First-principles data

YAg$_2$Zn$_5$ (Immm) was studied in r²SCAN, where its 400–700 nm absorption cross section per volume of a sphere in water in the small-particle limit equals 19 μm²/μm³ and its 700–1350 nm absorption cross section per volume of a sphere in water in the small-particle limit equals 3.4 μm²/μm³.
Within r²SCAN, Li3Mg2ZnAs3 (P3m1) is found to have an atomic volume of 18.7 Å³ per atom.
Within HSEsol, SnB2TiS6 (R-3) (-0.5% biaxial strain in the (0001) plane) is found to have a calculated bandgap energy of 0.79 eV.
TlBaMoF$_6$ (P$\bar{3}$1c) was studied in r2SCAN+U, where its saturation magnetisation μ_0M_s equals 0.22 T.
CaIr$_2$Ga$_2$ (I4/mmm) was studied in r²SCAN, where its resistivity–mean free path product along the worst axis equals 18.9 ×10⁻¹⁶ Ω m².
Ba$_3$ThTe$_7$ (Imm2) was studied in r2SCAN+rVV10, where its average Bader volume of Ba equals 28.9 Å3, its average Bader volume of Th equals 23.1 Å3 and its average Bader volume of Te equals 44.4 Å3.
Rb$_2$InBr$_4$Cl (I4mm) was studied in HSE06, where its calculated bandgap energy equals 3.91 eV.
CrB-type MnB(130) was studied in r²SCAN, where its WF equals 4.44 eV.
Within r²SCAN, Hf8Fe2Pt (C2/m) is found to have a calculated E$_g$ (with SOC) of 0.00 eV.
Within r²SCAN, Nb$_3$O$_7$F (Pnma) is found to have a fluorine electric field gradient (V$_{zz}$) of 8.31 ×10²¹ V/m² and a η$_Q$(F) of 0.18.
C$_{20}$H$_{10}$N$_2$ (P$\bar{1}$) (at 6 GPa) was studied in r2SCAN+D3(BJ), where its electron effective mass m* equals 1.84 m_0.
SrIrPtSn$_2$(101) (P4/nmm) (terminated by half a plane of Sr, with PtSn beneath) was studied in r²SCAN, where its WF equals 3.12 eV.
Rh4IrPt4 (I4/mmm) was studied in r²SCAN, where its DOS at E$_F$ equals 1.58 per eV per atom.
SrLa$_5$Se$_8$ (I$\bar{4}$) was studied in r2SCAN+rVV10, where its C$_{11}$ equals 119 GPa, its C$_{12}$ equals 37.1 GPa, its C$_{13}$ equals 41.0 GPa, its C$_{33}$ equals 120 GPa, its C$_{44}$ equals 29.3 GPa and its C$_{66}$ equals 26.3 GPa.
Within r2SCAN+rVV10 with HSE06 band edges, fluorine substituting for oxygen in C$_{12}$H$_{12}$Br$_2$CdN$_2$O$_2$ (P$\bar{1}$) is found to have a (0/1+) level relative to the valence band maximum of 1.88 eV, a (0/1+) level's depth below the conduction band minimum of 1.60 eV, a (1−/0) level relative to the valence band maximum of 2.10 eV and a (1−/0) level's depth below the conduction band minimum of 1.38 eV.
Within PBEsol, CaNb$_2$O$_6$(010) (C2/m) (7.6 Å thick) is found to have a calculated lowest direct bandgap of 3.635 eV.
Mg5(BO3)3F (Pnma) was studied in r²SCAN, where its density of states effective mass for electrons equals 0.48 m_0, its N$_c$ at room temperature equals 8.3e+18 cm⁻³, its energy difference between the first and second conduction bands equals 0.68 eV, its effective hole mass equals 5.1 m_0, its hole density-of-states effective mass equals 7.2 m_0 and its valence-band effective DOS at room temperature equals 4.9e+20 cm⁻³.
Within r²SCAN, Ti$_5$Rh$_6$Sn (Immm) is found to have a resistivity–mean free path product along the worst axis of 77.0 ×10⁻¹⁶ Ω m².
Pd3Ni3Cd2 (Pmmm) was studied in MACE-MPA-0 (machine-learned potential), where its lowest optical phonon frequency at Γ (imaginary shown as negative) equals 78.72 cm^-1.
Rb$_2$PbCd$_2$Te$_4$ (C2/m) was studied in r2SCAN+rVV10, where its E$_{hull}$ equals 0.0 meV per atom, its cohesive energy equals 2.75 eV/atom, its mass per unit volume equals 5.66 g cm⁻³ and its formation enthalpy with spin-orbit coupling equals -0.784 eV/atom.
VGe (P2$_1$3) was studied in r²SCAN (remark: metallic, and in good metals electrons carry most of the heat), where its electronic thermal conductivity LσT at room temperature (Wiedemann–Franz) equals 23 W/(m K), its K/μ equals 2.16, its longitudinal sound velocity equals 6.12 km/s, its sound velocity v$_T$ (shear mode) equals 3.27 km/s, its mean acoustic wave velocity equals 3.66 km/s, its Debye temperature (Θ$_D$) equals 450 K and its theoretical minimum κ$_L$ equals 1.2 W/(m K).
Within r2SCAN+rVV10, CeSe4Br6 (P-1) is found to have an E(VB) − E(VB−1) of 0.22 eV.
Within r²SCAN, Sr$_2$MnZnO$_2$Se$_2$ (Cm) (cell parameters taken from Sr$_2$MnZnO$_2$S$_2$) is found to have a maximum phonon frequency at Γ (simulation cell) of 643.6 cm^-1 and a maximum local spin moment of 3.828 μ_B.
Bi$_2$Ge$_3$O$_9$ (P6$_3$/m) (+1% (0001) biaxial strain) was studied in r²SCAN, where its atomic volume equals 15.2 Å³ per atom. In the lab, unstrained Bi2Ge3O9 (P63/m) shows a volume of 14.86 Å³/atom (diffraction).
Within r2SCAN+rVV10, Y2BiSe (R-3m) is found to have a real dielectric function ε$_1$(633 nm) of 5.2 and an Im(ε) at 633 nm of 7.0.
Within r²SCAN, Sc$_3$Ni$_3$In (Cmcm) is found to have a resistivity–mean free path product along the worst axis of 35.7 ×10⁻¹⁶ Ω m².
Within PBEsol, AgAuAl$_2$O$_4$ (P$\bar{6}$m2) is found to have a lowest optical phonon frequency at Γ (imaginary shown as negative) of 59.84 cm^-1, a direction-averaged optical dielectric constant of 7.355, a mean phonon thermal conductivity κ$_{ph}$ at a temperature of 300 K of 36.19 W/(m K), a κ$_L$ perpendicular to c at room temperature of 41.88 W/(m K), a phonon thermal conductivity along the c-axis at room temperature of 24.81 W/(m K) and an average lattice thermal conductivity of the isotopically pure crystal at room temperature of 36.42 W/(m K).
Cu$_2$CrS$_4$ (P$\bar{4}$2m) was studied in r2SCAN+rVV10, where its electron affinity (EA) of a single layer equals 5.10 eV, its monolayer thickness excluding van der Waals radii equals 2.56 angstrom, its layer strain upon isolation from the bulk equals 0.0 %, its bulk layer spacing d equals 5.12 angstrom and its shortest interatomic distance between layers equals 3.51 angstrom.
Within PBEsol+SOC, cubic perovskite BaPbO$_3$ is found to have a DOS within ~0.2 eV of E$_F$ of 0.406 states/eV per atom.
CaMoS4 (I41/a) was studied in PBEsol, where its ΔE$_f$ equals -0.87 eV/atom.
KCu2H3S2O10 (C2/m) was studied in r2SCAN+U, where its calculated smallest direct band-gap energy E$_g$,dir equals 2.46 eV.
Pd$_3$In (Pm$\bar{3}$m) was studied in MS2, where its atomic volume equals 15.7 Å³ per atom.